Simulation summary

We ran a hybrid's calculation of manganese's light (HSE06 ΔSCF on r²SCAN+U's structure, scaled to measurement) on Mg6Zn5In2Sb2O18F2 (I-4) and found that its energy of Mn²⁺'s emission is 2.26 eV.
We ran r²SCAN+rVV10 shifted to the HSE06 gap on C3H10BaNO9P3 (P-1) and found that its onset of direct absorption at 1 per μm is 7.75 eV, its calculated onset above band gap is 0.08 eV, its onset of direct absorption at 10 per μm is 8.39 eV, its direct absorption at 589 nm is 0.00 per μm and its efficiency of an ideal solar cell 0.5 μm thick by direct absorption is 0.0 %.